Simulation summary

Calculations on hcp Mg with r²SCAN yield a lowest zone-center optical phonon frequency (negative if imaginary) of 134.2 cm-1, a phonon contribution to the basal-plane electrical resistivity at 300 K of 4.395 μΩ-cm, a c-axis electron-phonon resistivity at 300 K of 3.726 μΩ-cm, a total EPC strength λ of 0.230 and an electron MFP at 300 K of 26.88 nm. In the lab, it shows a resistivity of 4.55 μΩ cm (in the basal plane, 293 K, critical evaluation of published data), a resistivity of 3.85 μΩ cm (hcp, single crystal, along c, 293 K) and an electron–phonon coupling constant of 0.35 (recommended thermodynamic lambda).
With PET-OMat-S (machine-learned potential), we obtain for trigonal PbHgSSe (space group P3m1) a lowest zone-center optical phonon frequency (negative if imaginary) of 17.00 cm-1.
With GGA-PBE, we obtain for tetragonal NbP (space group I4₁md) a lowest zone-center optical phonon frequency (negative if imaginary) of 182.2 cm-1.
Calculations on 2H-SnS₂ (space group P3̄m1) (+0.5% biaxial strain in the (0001) plane) with LDA yield a lowest zone-center optical phonon frequency (negative if imaginary) of 202.5 cm-1.
Calculations on AlB2-type TaB2 (space group P6/mmm) with GGA-PBE yield a lowest zone-center optical phonon frequency (negative if imaginary) of 397.0 cm-1.
Calculations on perovskite BaSnO₃ (+2.4% biaxial strain in the (110) plane) with PET-OMAD-S (machine-learned potential) yield a lowest zone-center optical phonon frequency (negative if imaginary) of 88.34 cm-1.
With PET-OMat-S (machine-learned potential), we obtain for trigonal TiMoC (space group P3m1) a lowest zone-center optical phonon frequency (negative if imaginary) of 194.0 cm-1.
With r²SCAN, we obtain for hexagonal TaVN₂ (space group P6̄m2) a lowest zone-center optical phonon frequency (negative if imaginary) of 223.7 cm-1.
With PET-MAD-S 1.6 (machine-learned potential), we obtain for A15 Ta₃Au a lowest zone-center optical phonon frequency (negative if imaginary) of 55.53 cm-1.
Calculations on hexagonal ScMgGe (space group P6₃/mmc) with SevenNet-l3i5 (machine-learned potential) yield a lowest zone-center optical phonon frequency (negative if imaginary) of -78.16 cm-1.
With GGA-PBEsol, we obtain for hexagonal TiV₂CN₂ (space group P6̄m2) a lowest zone-center optical phonon frequency (negative if imaginary) of 193.8 cm-1.
Calculations on hexagonal BaScSiH (space group P6̄m2) with GGA-PBEsol yield a lowest zone-center optical phonon frequency (negative if imaginary) of 131.6 cm-1.
With r²SCAN, we obtain for W2TaC3 (space group P-6m2) a lowest zone-center optical phonon frequency (negative if imaginary) of 122.7 cm-1, a phonon contribution to the basal-plane electrical resistivity at 300 K of 20.43 μΩ-cm, a c-axis electron-phonon resistivity at 300 K of 105.4 μΩ-cm, a total EPC strength λ of 0.435 and an electron MFP at 300 K of 5.726 nm.
With GGA-PBEsol, we obtain for Al2GaN3 (space group I4/mmm) a lowest zone-center optical phonon frequency (negative if imaginary) of 203.5 cm-1, a one-third of the trace of the high-frequency dielectric tensor of 5.985, a direction-averaged n(0) of 2.446 and a n_e − n_o of -0.026. Measurements on Al2GaN3 (alloy, P63mc) find a refractive index of 2.174 (film, in the basal plane, prism coupling at 632.8 nm).
With PET-MAD-S 1.6 (machine-learned potential), we obtain for Nb2Si2CN (space group P4mm) a lowest zone-center optical phonon frequency (negative if imaginary) of 120.3 cm-1.
With GGA-PBEsol, we obtain for tetragonal SbAl (space group I4₁/amd) a lowest zone-center optical phonon frequency (negative if imaginary) of -89.40 cm-1.
With PET-MAD-S 1.6 (machine-learned potential), we obtain for L12 ScAl₃ (space group Pm3̄m) a lowest zone-center optical phonon frequency (negative if imaginary) of 222.8 cm-1.
Calculations on antifluorite Mg₂Sn (at 3 GPa) with r²SCAN yield a lowest zone-center optical phonon frequency (negative if imaginary) of 214.1 cm-1.
Calculations on cubic Ag₂PtCl₆ (space group Fm3̄m) with GGA-PBEsol yield a lowest zone-center optical phonon frequency (negative if imaginary) of -136.1 cm-1 and a n_e − n_o of 0.000.
Calculations on tetragonal TiTaW₂ (space group P4/mmm) with GGA-PBEsol yield a lowest zone-center optical phonon frequency (negative if imaginary) of 116.0 cm-1, a phonon contribution to the basal-plane electrical resistivity at 300 K of 12.53 μΩ-cm, a c-axis electron-phonon resistivity at 300 K of 11.67 μΩ-cm, a total EPC strength λ of 0.722 and an electron MFP at 300 K of 4.498 nm.
With GGA-PBE, we obtain for tetragonal Ga₂AlAs₂Sb (space group I4̄m2) (-0.5% biaxial strain in the (001) plane) a lowest zone-center optical phonon frequency (negative if imaginary) of 57.52 cm-1.
Calculations on tetragonal TiAgAl₂ (space group P4/mmm) with GGA-PBEsol yield a lowest zone-center optical phonon frequency (negative if imaginary) of 151.1 cm-1, a phonon contribution to the basal-plane electrical resistivity at 300 K of 14.75 μΩ-cm, a c-axis electron-phonon resistivity at 300 K of 9.390 μΩ-cm, a total EPC strength λ of 0.192 and an electron MFP at 300 K of 12.23 nm.
With GGA-PBEsol, we obtain for beta′-MgAg (+4.5% biaxial strain in the (001) plane) (remark: doubtful: the k-mesh, or the interpolation on it, may be too coarse) a lowest zone-center optical phonon frequency (negative if imaginary) of 186.4 cm-1.
Calculations on trigonal Cd₄Zn₂S₅Te (space group P3m1) with GGA-PBE yield a lowest zone-center optical phonon frequency (negative if imaginary) of 25.14 cm-1.